CdSn3O4 (space group P4mm, tetragonal) was studied in HSE, where its calculated VBM–CBM gap equals 0.0 eV.

Within r²SCAN, Fe2CoAl (space group F-43m) is found to have a Drude plasma frequency of 6.36 eV, a Fermi velocity vF (rms) of 4.80 ×10⁵ m/s, an interconnect figure of merit ρλ of 7.73 ×10⁻¹⁶ Ω m² and a degree of spin polarization of the current of 71 %.

Within r2SCAN+U, K2NaNpBr6 (space group P21/c, monoclinic) is found to have an unsigned on-site spin magnetic moment (Np, w/ SOC) of 3.65 μ_B and a net spin magnetisation including spin-orbit coupling of 3.88 μB per formula unit.

La2NiCu5 (space group Cmcm, orthorhombic) was studied in r²SCAN, where its ε″ (interband, 0.5 eV) equals 95, its ε″ (interband, 0.75 eV) equals 58, its ε″ (interband, 1 eV) equals 40, its ε″ (interband, 1.25 eV) equals 31, its ε″ (interband, 1.5 eV) equals 27 and its ε″ (interband, 2 eV) equals 17.

Within r²SCAN, a (001)-oriented surface of TaPt2 (space group I4/mmm, tetragonal) (12.6 Å thick film) is found to have an average nearest-neighbor distance of 2.732 angstrom, a height difference between the highest and lowest nuclei in the film of 11.07 angstrom and a minimum interatomic distance of 2.713 angstrom.

Hf4MnPd3 (space group P4/mmm) (on the lattice of Ti4MnPd3) was studied in PET-OMat-S (machine-learned potential), where its bulk modulus equals 271 GPa.

Hf2VZn (space group P4/mmm, tetragonal) was studied in r²SCAN, where its intensity reflection coefficient at 450 nm equals 48 %, its intensity reflection coefficient at 550 nm equals 49 %, its intensity reflection coefficient at 633 nm equals 51 % and its intensity reflection coefficient at 650 nm equals 50 %.

Within r²SCAN, Sc2Rh3In (space group P-3m1, trigonal) is found to have a ρa(300 K) of 17 uOhm cm and a resistivity parallel to c at 300 K of 18 uOhm cm.

Cs2LiRuBr6 (space group P-3m1, trigonal) was studied in r2SCAN+rVV10, where its E_above_hull equals 0.0 meV atom⁻¹, its cohesive energy Ec equals 3.26 eV atom⁻¹ and its crystallographic density Dx equals 4.68 g/cm3.

A (110)-oriented surface of VMo (space group Pm-3m, cubic) was studied in GGA-PBEsol, where its E_surf equals 3.0 J m⁻².

Within r²SCAN, Ba2AuSn2 (space group C2/m, monoclinic) is found to have an average Ba Bader charge of 1.26 e, an average Au Bader charge of -1.04 e and an average Sn Bader charge of -0.74 e.

Within GGA-PBEsol, tetragonal hafnium(IV) oxide is found to have a Hill-averaged shear modulus GH of 69.64 GPa, a Young's modulus (Voigt–Reuss–Hill average) of 187.3 GPa, a C11 of 387.9 GPa, a C12 of 239.6 GPa and a C13 of 73.08 GPa. In the lab, HfO2 (P21/c) shows a shear modulus of 109.2 GPa (powder, sonic resonance at room temperature). In the lab, HfO2 (monoclinic, P21/c) shows a Young's modulus of 246 GPa (ceramic, 298 K).

K2NaCrF6 (space group Fm-3m) was studied in r2SCAN+U, where its E_above_hull equals 0.0 meV atom⁻¹ and its crystallographic density Dx equals 3.17 g/cm3.

Within HSE, NbPd4 (space group I4/m, tetragonal) (ε_biax = -1% in the (001) plane) is found to have a density of states N(E) averaged over approximately EF ± 0.2 eV of 0.533 states/eV per atom, a total energy per atom referenced to zero strain of 1.659 meV atom⁻¹ and a mean in-plane normal stress in the tension-positive convention of -1.799 GPa.

Within r2SCAN+U+rVV10, Fe2I5Br (space group P1, triclinic) is found to have a hole eff. mass (4° from [111]) of 0.83 m0, a hole effective mass at 14 degrees from the crystallographic a direction of 5.8 m0 and a hole eff. mass (19° from [01−1]) of 12 m0.

A (10-14)-oriented surface of BaTa2V2O11 (space group R-3m, rhombohedral) (half a plane of Ta2O6 termination above V) was studied in r²SCAN, where its E_surf equals 0.8 J m⁻².

Within r2SCAN+rVV10, a (001)-oriented surface of BaIn2P2 (space group P21/m, monoclinic) (Ba termination above In, from the bulk band edges) is found to have a surface ionization potential (IP) of 3.5 eV.

Within r2SCAN+rVV10, Ca3Te2 (space group R-3m) is found to have a Te 5s orbital occupancy per atom of 1.9, a normalized first moment of the occupied Te 5s projected density of states about EF of -12.03 eV, a Te 5p orbital occupancy per atom of 5.4 and a normalized first moment of the occupied Te 5p projected density of states about EF of -3.62 eV.

A (001)-oriented surface of Ni5Cu4 (space group I4/mmm, tetragonal) (7.0 Å thick film) was studied in GGA-PBEsol, where its average nearest-neighbor distance equals 2.414 angstrom, its height difference between the highest and lowest nuclei in the film equals 5.252 angstrom and its minimum interatomic distance equals 2.390 angstrom.

Lu5Co4Ge10 (space group P4/mbm) was studied in r²SCAN, where its average QTAIM atomic volume of Lu equals 14.5 Å³, its average QTAIM atomic volume of Co equals 14.0 Å³ and its average QTAIM atomic volume of Ge equals 19.4 Å³.

scandium sesquitelluride (space group P21/m, monoclinic) was studied in r2SCAN+rVV10, where its electron effective mass along a equals 0.44 m0, its electron effective mass me* along the b direction equals 0.62 m0 and its conduction-band effective mass normal to the (001) plane equals 2.6 m0.

ScMgAuSn (space group Pmmm) was studied in r²SCAN, where its average QTAIM atomic volume of Sc equals 11.9 Å³, its average QTAIM atomic volume of Mg equals 6.5 Å³, its average QTAIM atomic volume of Au equals 31.4 Å³ and its average QTAIM atomic volume of Sn equals 30.5 Å³.

Tl3TeBr (space group C2/m, monoclinic) (ε_biax = +3% in the (100) plane) was studied in r²SCAN, where its lowest zone-center optical phonon frequency (negative if imaginary) equals 16.04 1/cm.

MnAl2WO8 (space group Cmmm) was studied in r2SCAN+U shifted to the HSE06 gap, where its long-wavelength refractive index equals 2.29, its electronic contribution to the dielectric constant equals 5.26, its optical constant n at 589 nm equals 2.41, its birefringence in the long-wavelength limit equals 0.225, its birefringence at 589 nm equals 0.278 and its energy at which direct absorption first reaches 1 per micrometre equals 2.98 eV.

Within r2SCAN+rVV10, glassy Zr–Al–Hf–O–N (21.5 at.% Zr, 8.7 at.% Al, 6.2 at.% Hf, 54.1 at.% O and 9.5 at.% N) (remark: a learned potential made the glass) is found to have a dens. of 5.821 g/cm3, an elastic modulus of 151.682 GPa, a mean coordination of the cations of 5.861, an average bond distance of 2.078 angstrom and a formation energy per atom of -3.248 eV atom⁻¹.

Within r²SCAN, RbBa3Ca12Nb16O48 (space group Pmmm, orthorhombic) is found to have a cell volume per atom of 13 Å³/atom.

Within r2SCAN with HSE06 band edges, the Cu vacancy in Cu2MoO4 (space group Fddd, orthorhombic) (remark: further charges may be stable) is found to have a number of unpaired electrons in the 0 charge state of 1 and a number of unpaired electrons in the -1 charge state of 0.00.

Within r²SCAN, Zr5S8 (space group R-3m, rhombohedral) is found to have a Zr 4d orbital occupancy per atom of 2.8, a S 3p orbital occupancy per atom of 4.6 and a normalized first moment of the occupied S 3p projected density of states about EF of -4.31 eV.

Within PET-OMat-S (machine-learned potential), CsAuS3 (space group C2/c, monoclinic) is found to have an enthalpy of formation of -0.5 eV atom⁻¹.

Within r²SCAN, the (11-1) surface of MgNbF6 (space group C2/m) (ending in half a plane of F over F, from the bulk band edges) is found to have a surface EA of 4.5 eV.

Within r²SCAN, a (100)-oriented surface of Sr2AgCuO4 (space group P4/mmm, tetragonal) (half a plane of SrAg termination above 2 O) is found to have a vacuum work function of 2.4 eV.

Al(111) on a cubic C(111) substrate, lattice match 2 was studied in r2SCAN+rVV10 with HSE06 band edges (remark: this method failed a lab check: a barrier's change between two metals on one substrate), where its electron barrier height equals 4.19 eV and its hole barrier height equals 1.11 eV. Experimentally, Al on C (diamond) has a Schottky barrier for holes of 0.98 eV (polycrystal, 298 K, as-grown hydrogenated surface, p-type surface-conducting CVD film).